{"compound": "Li2Mg5Cu", "space_group": "P4/mmm", "method": "a learned potential, quasi-harmonic to first order, at constant pressure, on a structure that the potential relaxed and DFT didn't", "constant-pressure heat capacity at room temperature from a machine-learning potential [J/(mol K)]": 188.0}
{"compound": "PbSr2Na2O5", "space_group": "C2/m", "method": "a learned potential, quasi-harmonic to first order, at constant pressure, on a structure that the potential relaxed and DFT didn't", "constant-pressure heat capacity at room temperature from a machine-learning potential [J/(mol K)]": 220}
{"compound": "Tl7Tm", "space_group": "Fm-3m", "method": "PET-OMat, quasi-harmonic to first order, at constant pressure, on a structure that the potential relaxed and DFT didn't", "constant-pressure heat capacity at room temperature from a machine-learning potential [J/(mol K)]": 210.4}
{"compound": "Ga4Cu2Li", "space_group": "P4/mmm", "method": "a learned potential, quasi-harmonic to first order, at constant pressure, on a structure that the potential relaxed and DFT didn't", "constant-pressure heat capacity at room temperature from a machine-learning potential [J/(mol K)]": 171.5}
{"compound": "MgThHoLi", "space_group": "F-43m", "method": "PET-OMat, quasi-harmonic to first order, at constant pressure (on a structure that the potential relaxed and DFT didn't)", "constant-pressure heat capacity at room temperature from a machine-learning potential [J/(mol K)]": 94.8}
{"compound": "Pb3CuZr5", "space_group": "P6_3/mcm", "method": "a learned potential, quasi-harmonic to first order, at constant pressure, on a structure that the potential relaxed and DFT didn't", "constant-pressure heat capacity at room temperature from a machine-learning potential [J/(mol K)]": 219.6}
{"compound": "NiVP", "space_group": "Pnma", "method": "a learned potential, quasi-harmonic to first order, at constant pressure, on a structure that the potential relaxed and DFT didn't", "constant-pressure heat capacity at room temperature from a machine-learning potential [J/(mol K)]": 65.7}
{"compound": "Tl2Ni3S2", "space_group": "R-3m", "method": "PET-OMat, quasi-harmonic to first order, at constant pressure (on a structure that the potential relaxed and DFT didn't)", "constant-pressure heat capacity at room temperature from a machine-learning potential [J/(mol K)]": 169.4}
{"compound": "InLiS2", "space_group": "Pmc2_1", "method": "PET-OMAD, quasi-harmonic to first order, at constant pressure (on a structure that the potential relaxed and DFT didn't)", "constant-pressure heat capacity at room temperature from a machine-learning potential [J/(mol K)]": 89.2, "measured": "InLiS2 (orthorhombic wurtzite-type (beta-NaFeO2 type), Pna21): heat capacity = 92.92 J/(mol K) (300 K, calorimetry with Al2O3 reference)"}
{"compound": "HfCd4PbO8", "space_group": "P2/m", "method": "PET-OMAD, quasi-harmonic to first order, at constant pressure (on a structure that the potential relaxed and DFT didn't)", "constant-pressure heat capacity at room temperature from a machine-learning potential [J/(mol K)]": 304}
{"compound": "TaSbO4F2", "space_group": "I2_12_12_1", "method": "PET-OMAD, quasi-harmonic to first order, at constant pressure (on a structure that the potential relaxed and DFT didn't)", "constant-pressure heat capacity at room temperature from a machine-learning potential [J/(mol K)]": 155.2}
{"compound": "NaHoIn6", "space_group": "Fm-3m", "method": "a learned potential, quasi-harmonic to first order, at constant pressure, on a structure that the potential relaxed and DFT didn't", "constant-pressure heat capacity at room temperature from a machine-learning potential [J/(mol K)]": 203.2}
{"compound": "ZnZrN2", "space_group": "P63/mmc", "method": "PET-OMAD, quasi-harmonic to first order, at constant pressure (on a structure that the potential relaxed and DFT didn't)", "constant-pressure heat capacity at room temperature from a machine-learning potential [J/(mol K)]": 77.2}
{"compound": "La3Cu3Sb4", "space_group": "I-43d", "method": "a learned potential, quasi-harmonic to first order, at constant pressure, on a structure that the potential relaxed and DFT didn't", "constant-pressure heat capacity at room temperature from a machine-learning potential [J/(mol K)]": 246}
{"compound": "Tm4PdCuHg2", "space_group": "P4/mmm", "method": "a learned potential, quasi-harmonic to first order, at constant pressure, on a structure that the potential relaxed and DFT didn't", "constant-pressure heat capacity at room temperature from a machine-learning potential [J/(mol K)]": 201.6}
{"compound": "BeTc2LaSi2", "space_group": "P4/mmm", "method": "a learned potential, quasi-harmonic to first order, at constant pressure, on a structure that the potential relaxed and DFT didn't", "constant-pressure heat capacity at room temperature from a machine-learning potential [J/(mol K)]": 127.8}